{"formula": "alpha-uranium tetrafluoride oxide", "xc": "r²SCAN", "ΔEf [eV per atom]": -3.5, "experimental value": "UOF4 (phase not stated): formation enthalpy -1924.6 kJ/mol (298.15 K)"}
{"formula": "K₂MgZnF₆", "sg": "Fm3̄m", "xc": "r²SCAN+U", "ΔEf [eV per atom]": -3.2}
{"formula": "silver(I) cyanate (AgOCN)", "sg": "P2₁/m", "xc": "optB86b-vdW", "ΔEf [eV per atom]": -0.3, "experimental value": "formation enthalpy -22.8 kcal/mol (cyanate, 298 K)"}
{"formula": "Tl₂TiBr₆", "sg": "I4/m", "xc": "r²SCAN+rVV10", "ΔEf [eV per atom]": -1.2}
{"formula": "rock-salt scandium monosulphide", "case": "NSP calculation", "xc": "PBE", "ΔEf [eV per atom]": -1.9, "experimental value": "ScS (Fm-3m): formation enthalpy -413 kJ/mol (powder, 298 K, mass-loss Knudsen effusion)"}
{"formula": "CsCo₂VS₆", "sg": "Cm", "xc": "r²SCAN", "ΔEf [eV per atom]": -0.8}
{"formula": "BaCa₇Br₈F₈", "sg": "P4mm", "xc": "vdW-DF3-opt2", "ΔEf [eV per atom]": -3.1}
{"formula": "Al₂SiO₂N₂", "sg": "R3m", "xc": "r²SCAN", "ΔEf [eV per atom]": -2.2}
{"formula": "K₂Zn(TeO₃)₂", "sg": "R3̄m", "xc": "r²SCAN", "ΔEf [eV per atom]": -1.5}
{"formula": "bismuth cobaltate (BiCoO₃)", "sg": "Pnma", "case": "NSP calculation", "xc": "r²SCAN+U", "ΔEf [eV per atom]": -1.2}
{"formula": "Na2Ca3AuSb3", "sg": "Amm2", "xc": "LAK", "ΔEf [eV per atom]": -0.8}
{"formula": "FrV₃O₆(TeO₃)₂", "sg": "P6₃", "xc": "r²SCAN", "ΔEf [eV per atom]": -2.0}
{"formula": "TiHfCN", "sg": "P4/mmm", "xc": "r²SCAN", "ΔEf [eV per atom]": -1.5}
{"formula": "Mn₂Fe₃B₄", "sg": "Immm", "xc": "r²SCAN", "ΔEf [eV per atom]": -0.3}
{"formula": "Li₂CrMn₃As₃", "sg": "C2/c", "xc": "r²SCAN", "ΔEf [eV per atom]": -0.6}
{"formula": "SrPbGaF7", "sg": "C2/m", "xc": "r²SCAN", "ΔEf [eV per atom]": -3.2}